r2SCAN+U+rVV10 run on Cl5CuMn [C2/c] finished: atomic volume = 22.6 Å³/atom
GGA-PBEsol run on KMnBiCl6 [P312], no spin finished: atomic volume = 28.0 Å³/atom
r²SCAN run on CaGa2Li2Sc [P-3m1] finished: atomic volume = 20.7 Å³/atom
r2SCAN+rVV10 run on C4H4Cl6Ga2N2 [P2_1/c] finished: atomic volume = 17.9 Å³/atom; vs observed: volume = 18.30 Å³/atom (123 K, diffraction)
r²SCAN run on Al2Ca2CuO12Sb2Zn [P4_2/n] finished: atomic volume = 10.3 Å³/atom
WC run on barium cuprate (BaCuO2) [Cmmm] finished: atomic volume = 15.0 Å³/atom
r²SCAN run on CuO5TaTi [C2/m] finished: atomic volume = 14.3 Å³/atom
r²SCAN run on AgPSr2 [R-3m] finished: atomic volume = 33.0 Å³/atom